crystal; space group; method; remark; result; measured
FeAgBa2O4; P4/mmm, tetragonal; DFT (r2SCAN); -; "maximum local magnetic moment 3.77 μ_B; magnetisation μ_0M 0.00 T; energy of the lowest non-ferromagnetic order relative to the ferromagnetic state -220.6 meV per magnetic atom"; -
AlRu3Tm2; P6_3/mmc, hexagonal; DFT (r2SCAN); 4f moments left out; "maximum local magnetic moment 0.83 μ_B; magnetisation μ_0M 0.24 T; absolute spin polarisation at the Fermi level 4 %; energy of the lowest non-ferromagnetic order relative to the ferromagnetic state 8 meV per magnetic atom"; -
Ga2NiY6; Immm, orthorhombic; DFT (r2SCAN); -; "maximum local magnetic moment 0.18 μ_B; magnetisation μ_0M 0.00 T; absolute spin polarisation at the Fermi level 0.0 %; energy of the lowest non-ferromagnetic order relative to the ferromagnetic state -3 meV per magnetic atom"; -
Gd2ReC2; Pnma; DFT (r2SCAN); -; "maximum local magnetic moment 7.04 μ_B; magnetisation μ_0M 0.00 T; absolute spin polarisation at the Fermi level 0.0 %; energy of the lowest non-ferromagnetic order relative to the ferromagnetic state -13 meV per magnetic atom"; -
MnNa2P; P4/nmm, tetragonal; DFT (r2SCAN); -; "maximum local magnetic moment 3.75 μ_B; magnetisation μ_0M 0.00 T; absolute spin polarisation at the Fermi level 0.0 %; energy of the lowest non-ferromagnetic order relative to the ferromagnetic state -478 meV per magnetic atom"; -
CoSr2O3Cl; P2_1/m, monoclinic; r2SCAN+U; -; maximum local magnetic moment 2.78 μ_B; CoSr2O3Cl (P4/nmm): ordered moment 2.82 μB (for Co, 3 K, neutron powder diffraction)
InIrGd; P-62m, hexagonal; DFT (r2SCAN); -; "maximum local magnetic moment 7.09 μ_B; magnetisation μ_0M 0.00 T; absolute spin polarisation at the Fermi level 0.0 %; energy of the lowest non-ferromagnetic order relative to the ferromagnetic state -4 meV per magnetic atom"; -
Fe2ClF5; Imm2, orthorhombic; r2SCAN+U; -; "maximum local magnetic moment 4.03 μ_B; magnetisation μ_0M 0.00 T; energy of the lowest non-ferromagnetic order relative to the ferromagnetic state -136 meV per magnetic atom"; -
MnBr3; Fddd, orthorhombic; r2SCAN+rVV10; -; "maximum local magnetic moment 3.73 μ_B; magnetisation μ_0M 0.00 T; energy of the lowest non-ferromagnetic order relative to the ferromagnetic state -24 meV per magnetic atom"; -
NaMn(OH)4; P-1; r2SCAN+U+rVV10; the magnetic order is undecided; "maximum local magnetic moment 3.38 μ_B; magnetisation μ_0M 0.52 T; energy of the lowest non-ferromagnetic order relative to the ferromagnetic state 0.0 meV per magnetic atom"; -
Cr2CuO7; C2/c, monoclinic; DFT (r2SCAN); the magnetic order is undecided; "maximum local magnetic moment 0.66 μ_B; magnetisation μ_0M 0.00 T; energy of the lowest non-ferromagnetic order relative to the ferromagnetic state 0.0 meV per magnetic atom"; -
Ni3ZnCs2S4; C222, orthorhombic; DFT (PBEsol); the magnetic order is undecided; "maximum local magnetic moment 0.72 μ_B; magnetisation μ_0M 0.00 T; absolute spin polarisation at the Fermi level 0.0 %; energy of the lowest non-ferromagnetic order relative to the ferromagnetic state -3 meV per magnetic atom"; -
Mn3CuTlSe4; Cmme, orthorhombic; DFT (r2SCAN); -; "maximum local magnetic moment 4.07 μ_B; magnetisation μ_0M 0.00 T; energy of the lowest non-ferromagnetic order relative to the ferromagnetic state -348 meV per magnetic atom"; -
MnSe2; Pnnm, orthorhombic; r2SCAN+rVV10; -; "maximum local magnetic moment 4.27 μ_B; magnetisation μ_0M 0.00 T; energy of the lowest non-ferromagnetic order relative to the ferromagnetic state -40 meV per magnetic atom"; "MnSe2 (P-3m1): saturation moment per atom 1.3 μB (monolayer, film, approximate, MBE-grown on GaSe-seeded GaAs); MnSe2 (pyrite, Pa-3): ordered moment 5 μB (for Mn)"
OsFeSi2; P4/mmm, tetragonal; DFT (r2SCAN); -; "maximum local magnetic moment 0.61 μ_B; magnetisation μ_0M 0.00 T; absolute spin polarisation at the Fermi level 0.0 %; energy of the lowest non-ferromagnetic order relative to the ferromagnetic state -13 meV per magnetic atom"; -
CoSiO3; P21; r2SCAN+U; -; "maximum local magnetic moment 2.52 μ_B; magnetisation μ_0M 0.00 T; energy of the lowest non-ferromagnetic order relative to the ferromagnetic state -16 meV per magnetic atom"; -
MnBi2Te4; R-3m, rhombohedral; r2SCAN+rVV10; -; "maximum local magnetic moment 4.47 μ_B; magnetisation μ_0M 0.00 T; energy of the lowest non-ferromagnetic order relative to the ferromagnetic state -2 meV per magnetic atom"; ordered moment 4.04 μB (for Mn, 10 K, neutron powder diffraction)
Mn5H2F8; P4_2/mnm, tetragonal; r2SCAN+U; the magnetic order is undecided; "maximum local magnetic moment 4.25 μ_B; magnetisation μ_0M 0.00 T; energy of the lowest non-ferromagnetic order relative to the ferromagnetic state -28 meV per magnetic atom"; -
TaReO10P2; P-1, triclinic; DFT (r2SCAN); -; "maximum local magnetic moment 0.84 μ_B; magnetisation μ_0M 0.00 T; energy of the lowest non-ferromagnetic order relative to the ferromagnetic state -2 meV per magnetic atom"; -
V5Fe3O12; P1, triclinic; r2SCAN+U; -; "maximum local magnetic moment 3.85 μ_B; magnetisation μ_0M 0.00 T; energy of the lowest non-ferromagnetic order relative to the ferromagnetic state -141 meV per magnetic atom"; -
VOF; Pca2_1, orthorhombic; r2SCAN+rVV10; -; "maximum local magnetic moment 1.53 μ_B; magnetisation μ_0M 0.73 T; energy of the lowest non-ferromagnetic order relative to the ferromagnetic state 4 meV per magnetic atom"; -
CoKO2; R-3c, rhombohedral; r2SCAN+U; the magnetic order is undecided; "maximum local magnetic moment 2.61 μ_B; magnetisation μ_0M 0.22 T; energy of the lowest non-ferromagnetic order relative to the ferromagnetic state -139 meV per magnetic atom"; -
AgRa2O3; P-1, triclinic; DFT (r2SCAN); the magnetic order is undecided; "maximum local magnetic moment 0.36 μ_B; magnetisation μ_0M 0.00 T; energy of the lowest non-ferromagnetic order relative to the ferromagnetic state 0.0 meV per magnetic atom"; -
NiCoAlO4; Imma; r2SCAN+U; -; "maximum local magnetic moment 1.68 μ_B; magnetisation μ_0M 0.00 T; energy of the lowest non-ferromagnetic order relative to the ferromagnetic state -6 meV per magnetic atom"; -
SnZr3; Fm-3m, cubic; DFT (PBE); -; "maximum local magnetic moment 0.38 μ_B; magnetisation μ_0M 0.11 T; absolute spin polarisation at the Fermi level 23 %; energy of the lowest non-ferromagnetic order relative to the ferromagnetic state 11 meV per magnetic atom"; -
Re7Mo4K5O31; Amm2, orthorhombic; DFT (r2SCAN); the magnetic order is undecided; "maximum local magnetic moment 0.06 μ_B; magnetisation μ_0M 0.01 T; absolute spin polarisation at the Fermi level 14 %"; -
MnTi4N5; P4/nmm; DFT (r2SCAN); -; "maximum local magnetic moment 3.49 μ_B; magnetisation μ_0M 0.00 T; absolute spin polarisation at the Fermi level 0.0 %; energy of the lowest non-ferromagnetic order relative to the ferromagnetic state -109 meV per magnetic atom"; -
SnCo2Ag2Se5; C2, monoclinic; DFT (r2SCAN); -; "maximum local magnetic moment 2.25 μ_B; magnetisation μ_0M 0.00 T; energy of the lowest non-ferromagnetic order relative to the ferromagnetic state -99 meV per magnetic atom"; -
CsMoF4; Pmna; DFT (PBE); -; "maximum local magnetic moment 1.61 μ_B; magnetisation μ_0M 0.00 T; energy of the lowest non-ferromagnetic order relative to the ferromagnetic state -75 meV per magnetic atom"; -
ZrYSb; I4/mmm, tetragonal; DFT (r2SCAN); the magnetic order is undecided; "maximum local magnetic moment 0.10 μ_B; magnetisation μ_0M 0.06 T; absolute spin polarisation at the Fermi level 26 %; energy of the lowest non-ferromagnetic order relative to the ferromagnetic state 0.0 meV per magnetic atom"; -
TcOsI4Cl2; C2/m, monoclinic; r2SCAN+rVV10; -; "maximum local magnetic moment 1.73 μ_B; magnetisation μ_0M 0.00 T; energy of the lowest non-ferromagnetic order relative to the ferromagnetic state -44 meV per magnetic atom"; -
Ti3Cr2CN4; Immm, orthorhombic; DFT (r2SCAN); -; "maximum local magnetic moment 2.26 μ_B; magnetisation μ_0M 0.00 T; absolute spin polarisation at the Fermi level 0.0 %; energy of the lowest non-ferromagnetic order relative to the ferromagnetic state -40 meV per magnetic atom"; -